HSE06+BSE run on M'-LuTaO4 (remark: doubtful) finished: binding energy E_bind of the lowest momentum-direct exciton = 1.089 eV, lowest bright exciton energy = 5.193 eV, refractive index at λ = 589 nm from the Bethe–Salpeter equation = 2.205
r2SCAN with HSE06 band edges run on NiTa electrode on ZrO2 (remark: a learned potential made the glass; doubtful) finished: p-SBH = 3.932 eV
DFT-HSE06 run on Li2AlRhO4 in C2/m finished: computed smallest direct gap = 3.76 eV, computed band-gap energy (incl. SOC) = 3.68 eV
DFT-r2SCAN run on CdHgTe2 in P-4m2, (1,1) superlattice (remark: doubtful) finished: c-axis lattice thermal conductivity at 300 K = 1.198 W/m·K
rev-vdW-DF2 run on Pt5Cu in P-62m, under +5.4% shear between [0001] and [1-100] finished: density of states within about 0.2 eV of the Fermi energy = 1.622 states/eV per atom
r2SCAN+rVV10 run on BaLaInS4 in P21/m (remark: elastically unstable) finished: stiffness coefficient c11 = 82.2 GPa, stiffness coefficient c12 = 16.4 GPa, stiffness coefficient c13 = 25.6 GPa, stiffness coefficient c22 = 61.0 GPa, stiffness coefficient c23 = 15.2 GPa, stiffness coefficient c33 = 91.3 GPa
DFT-r2SCAN run on NaLi3MnH6 in R-3m finished: Vzz(Na) = -1.89 ×10²¹ V/m², Na quadrupolar asymmetry parameter ηQ = 0.00, size of the Na NMR quadrupolar coupling CQ = 4.75 MHz, highest-frequency Na NQR line = 2.37 MHz, Vzz(Li) = -0.34 ×10²¹ V/m², Li quadrupolar asymmetry parameter ηQ = 0.41
DFT-r2SCAN run on SrGa4S7 in Pmn21 finished: energy above the convex hull = 37 meV atom⁻¹, cohesive energy Ec = 3.92 eV atom⁻¹, density = 3.52 g/cm3
DFT-HSE06 run on AlAs, V_Al-C_As associate (remark: C_As–v_Al can rearrange into a lower defect; another spin is within 0.1 eV) finished: total magnetic moment in charge state -1 = 3 Bohr magnetons, total magnetic moment in charge state -2 = 2 Bohr magnetons
DFT-r2SCAN run on La2CuTiSe5 in Cmc21 finished: ΔE to next VB (same spin) = 0.00 eV
DFT-r2SCAN run on Y8Si3SeS4 in R-3m finished: Re εr at 633 nm wavelength = 4.4, absorptive part ε2 of the complex permittivity for 633 nm light = 9.2
DFT-r2SCAN run on Pd3Au in Imm2 finished: Pd spin moment magnitude (with SOC) = 0.26 Bohr magnetons, net spin magnetisation including spin-orbit coupling = 0.76 μB per formula unit
DFT-r2SCAN run on SrCu3O4 in Cmmm (remark: without LO-TO splitting) finished: highest Γ-point phonon frequency = 603 cm⁻¹
r2SCAN+rVV10 run on CaAg2PbCl8 in P2/m finished: net spin magnetisation including spin-orbit coupling = 0.44 μB per formula unit
r2SCAN+rVV10 run on ErHSe in P-6m2 finished: density = 8.67 g/cm3, E_hull (compound itself excluded from the hull) = -145 meV atom⁻¹
DFT-r2SCAN run on YInO3 in P63cm finished: mean vibrational wavenumber of the Y sublattice = 185 cm⁻¹, mean vibrational wavenumber of the In sublattice = 180 cm⁻¹, mean vibrational wavenumber of the O sublattice = 414 cm⁻¹
DFT-r2SCAN run on Ni4CuGa3 in P4/mmm finished: unscreened free-carrier plasma energy ħω_p = 5.79 eV, lowest principal unscreened plasma frequency = 5.17 eV, energy of the lowest-lying plasmon = 16.73 eV, negative of the ratio of the real to the imaginary part of the permittivity at 633 nm = 0.38, percentage of solar radiation absorbed by an opaque slab = 38 %, visible light transmission (VLT) through a 10 nm film = 34 %
DFT-HSE06 run on orthorhombic BeSiN2, point defect Fe_Be finished: (+/0) level relative to the valence band maximum = 2.29 eV, (+/0) level's depth below the conduction band minimum = 4.22 eV, (0/-) level relative to the valence band maximum = 4.97 eV, (0/-) level's depth below the conduction band minimum = 1.53 eV, (-/2-) level relative to the valence band maximum = 6.17 eV, (-/2-) level's depth below the conduction band minimum = 0.33 eV
r2SCAN+rVV10 run on C30H24Cl2CuN4O2 in P-1 finished: effective density of states at the valence band edge at 300 K = 2e+20 cm⁻³, ΔE to next VB (same spin) = 0.54 eV, absolute VBM↑–VBM↓ separation = 0.61 eV
DFT-r2SCAN run on LaNi3In2 in P-62m finished: occupation n_5d per La atom = 2.3, La 5d-band center vs. EF (occupied states) = -2.57 eV, occupation n_4f per La atom = 0.2, La 4f-band center vs. EF (occupied states) = -1.71 eV, occupation n_3d per Ni atom = 8.9, Ni 3d-band center vs. EF (occupied states) = -1.74 eV
DFT-r2SCAN run on Zr2MnPd9 in P4/mmm finished: d ln M/d ln V = 0.19, inverse volume compressibility = 174 GPa
DFT-r2SCAN run on Fe2Pd8Sb in C2/m finished: occupation n_5p per Sb atom = 3.2, Sb 5p-band center vs. EF (occupied states) = -4.64 eV
DFT-PBEsol run on MgO, under +4.5% shear between [001] and [110] (remark: without LO-TO splitting) finished: highest Γ-point phonon frequency = 389 cm⁻¹; vs measured: unstrained MgO (rocksalt, Fm-3m): highest zone-centre phonon 396.5 cm⁻¹ (single crystal, 295 K, infrared reflectance)
DFT-r2SCAN run on Nb2Cr3Mn in P63/mmc finished: occupation n_4d per Nb atom = 4.2, Nb 4d-band center vs. EF (occupied states) = -2.18 eV, occupation n_3d per Cr atom = 5.2, Cr 3d-band center vs. EF (occupied states) = -1.97 eV, occupation n_3d per Mn atom = 5.7, Mn 3d-band center vs. EF (occupied states) = -2.39 eV